{"formula": "Cd4ZnSe2S3", "sg": "P1", "xc": "PBEsol", "ΔH_f [eV/atom]": -0.62}
{"formula": "Mg5HfPt6", "sg": "Cmmm", "xc": "r²SCAN", "electronic DOS at the Fermi energy [per eV per atom]": 0.23}
{"formula": "GaP3N6", "sg": "P2_1/c", "xc": "r²SCAN+rVV10", "density ρ [g/cm^3]": 3.59, "E_compound − E_competing phases [meV/atom]": -76, "atomisation energy per atom [eV/atom]": 4.83}
{"formula": "La4InBiO", "sg": "Cmcm", "xc": "r²SCAN+rVV10", "In magnetic moment [μ_B]": -0.06}
{"formula": "Fm-3m SrS(100) on Cmc21 Al4CO4(010)", "xc": "r²SCAN+rVV10", "W_sep [J m⁻²]": 0.510, "minimum interfacial distance [Å]": 2.24, "interface dipole [eV]": -1.27}
{"formula": "RbKSnCl4", "sg": "I4mm", "xc": "r²SCAN+rVV10", "average QTAIM charge of Rb [e]": 0.89, "average QTAIM charge of K [e]": 0.89, "average QTAIM charge of Sn [e]": 1.32, "average QTAIM charge of Cl [e]": -0.78}
{"formula": "In4AlP5", "sg": "R3m", "xc": "HSE06", "calculated E_g (direct) [eV]": 1.725, "measured": "Al0.2In0.8P (P63mc): band gap = 1.8 eV (nanostructure, 300 K, broad cathodoluminescence peak assigned to the shell)"}
{"formula": "C22H8F8", "sg": "P-1", "case": "O_F defect, 2i, frac. coords. 0.24 0.8 0.23, growth conditions minimizing the defect's E_form", "xc": "r²SCAN+rVV10 with HSE06 band edges", "charge-state +1 formation energy (E_F at the VB maximum) [eV]": 1.38, "charge-state 0 formation energy (E_F at the VB maximum) [eV]": 0.57, "charge-state -1 formation energy (E_F at the VB maximum) [eV]": 2.24}
{"formula": "Ba3PdBi2", "sg": "Pnma", "xc": "r²SCAN+rVV10", "electron occupation of the 6p subshell per bismuth atom": 4.7, "occupied Bi 6p band center relative to the valence band maximum [eV]": -1.60}
{"formula": "Pd", "xc": "r²SCAN+rVV10", "G-modulus [GPa]": 62, "tensile modulus [GPa]": 169, "measured": "shear modulus = 43 GPa (polycrystal, 298 K, coarse-grained, ultrasonic), Young's modulus = 123 GPa (fcc)"}
{"formula": "InGa4Al2N7", "sg": "Cm", "case": "neutral N vacancy (site 3 of 7), 42-atom cell", "xc": "PBEsol", "remark": "doubtful: it relaxed to a cell whose proportions differ from the given one's by over 8%", "calculated largest gap near E_F [eV]": 0.825, "calculated energy gap between occupied and unoccupied states [eV]": 0.000}
{"formula": "Na3Sr3TcO8", "sg": "R-3m", "xc": "r²SCAN", "E_hull [meV/atom]": 81, "atomisation energy per atom [eV/atom]": 4.69, "density ρ [g/cm^3]": 3.98}
{"formula": "Zr4Ta2Si4C", "sg": "C2/m", "xc": "SCAN", "remark": "doubtful: it includes the strain energy of another functional's geometry", "energy relative to the composition-weighted average of Zr4Ta2C5 and Zr4Ta2Si5 in their C2/m forms [meV/atom]": 38.09}
{"formula": "GaSnSe3", "sg": "Cmc2_1", "xc": "r²SCAN+rVV10", "atomic volume [Å3/atom]": 26.4}
{"formula": "In2BiTe", "sg": "Cmcm", "case": "(001) surface, 9.2 Å film", "xc": "r²SCAN+D4", "E_surf [J m⁻²]": 0.35}
{"formula": "TaRh2Zn", "sg": "I4/mmm", "xc": "r²SCAN", "electron-phonon coupling parameter λ_ep": 0.25, "percentage of the electron-phonon coupling constant λ from the three lowest branches [%]": 53, "superconducting T_c [K]": 0.00, "T_c (anisotropic) [K]": 0.00, "electronic specific heat coefficient γ including electron-phonon enhancement [mJ/(K² mol of formula units)]": 3.3, "density of states at the Fermi level for both spins [per eV per atom]": 0.28}
{"formula": "La2RuIr3", "sg": "P63/mmc", "xc": "r²SCAN", "remark": "metallic, and in good metals electrons carry most of the heat", "B/G": 3.07, "speed of longitudinal sound waves [km/s]": 4.27, "sound velocity v_T (shear mode) [km/s]": 2.04, "mean sound velocity v_m [km/s]": 2.29, "Θ_D [K]": 256, "minimum lattice thermal conductivity κ_min [W m-1 K-1]": 0.65}
{"formula": "Ca3Au4Sb2", "sg": "C2/m", "xc": "r²SCAN", "L*": 79, "CIE 1976 a* coordinate": -3, "b* (CIELAB color)": 1, "colour coordinate C* (CIELAB)": 3}
{"formula": "trirutile-type Li2GeF6", "case": "Tm_Li defect", "xc": "r²SCAN with HSE06 band edges", "ZPL energy for hole capture by the 0 charge state [eV]": 5.32, "reorganisation energy λ for hole capture by a centre of charge 0 [eV]": 2.17, "mean phonon energy E_ph for capture of a hole by the 0 charge state [meV]": 53, "lower bound on the electron–phonon coupling strength (Huang–Rhys S) for hole capture at defect charge 0": 41.0, "luminescence band maximum for radiative capture of a hole by the defect with charge 0 [eV]": 3.15}
{"formula": "MgSc2Te4", "sg": "C2/m", "xc": "r²SCAN+rVV10", "density ρ [g/cm^3]": 5.15, "atomisation energy per atom [eV/atom]": 4.22}
{"formula": "Zr2Al3Ni", "sg": "R-3m", "xc": "rVV10", "ΔH_f [eV/atom]": -0.59}
{"formula": "Ni2PdIn2", "sg": "P3m1", "xc": "HSE06", "atomic volume [Å3/atom]": 16.5}
{"formula": "PH4Br", "sg": "P4/nmm", "case": "+3% shear strain between [100] and [001]", "xc": "r²SCAN+D3(BJ)", "strain energy [meV/atom]": 0.540, "shear stress σ_s [GPa]": 0.454}
{"formula": "BiSb3S6", "sg": "P21/m", "case": "(10-1) surface, ending in S over Sb and S", "xc": "r²SCAN+rVV10", "E_surf [J m⁻²]": 0.39}
{"formula": "Co2B", "sg": "I4/mcm", "case": "double counting: fixed, bands: pbesol, kelvin: 600", "xc": "PBEsol+DMFT at 600 K with a fixed double counting", "proportion of states on the magnetic ions at the poorer edge of the DMFT band gap, defined as 0 if the gap is absent or set by a broad band [%]": 0.00}
{"formula": "Mg5Pd4Sn", "sg": "P4/mmm", "xc": "r²SCAN", "density of states at the Fermi energy including spin-orbit interaction [per eV per atom]": 0.33}
{"formula": "Y2Cu5Zn12", "sg": "R-3m", "xc": "r²SCAN", "real dielectric function ε_1(633 nm)": -11, "Im(ε) at 633 nm": 10}
{"formula": "ThCo2Ni3", "sg": "Cmmm", "xc": "r²SCAN+DMFT at 600 K with a fixed double counting", "proportion of states on the magnetic ions at the poorer edge of the DMFT band gap, defined as 0 if the gap is absent or set by a broad band [%]": 0.00, "DMFT average long-lived local moment per Co atom [μ_B]": 0.47}
{"formula": "TaNbP2", "sg": "Pmm2", "case": "(010) plane strained biaxially by +0.75%", "xc": "r²SCAN", "distance from Ta to its farthest first-shell neighbor [Å]": 2.546, "ε_zz (z normal to the (010) plane) [%]": -0.590}
{"formula": "Rb3NaMn2Br8", "sg": "P-3m1", "xc": "r²SCAN+U+rVV10", "minimum Mn–Br interatomic distance [Å]": 2.44, "minimum Na–Br interatomic distance [Å]": 2.84, "minimum Rb–Br interatomic distance [Å]": 3.25}
{"formula": "Ca2Ag", "sg": "P-62m", "xc": "r²SCAN", "electronic DOS at the Fermi energy [per eV per atom]": 0.74}
{"formula": "TiNbCu", "sg": "P21/m", "xc": "r²SCAN", "worst-axis ρ_0λ [×10⁻¹⁶ Ω m²]": 18.5, "current spin polarization [%]": -11}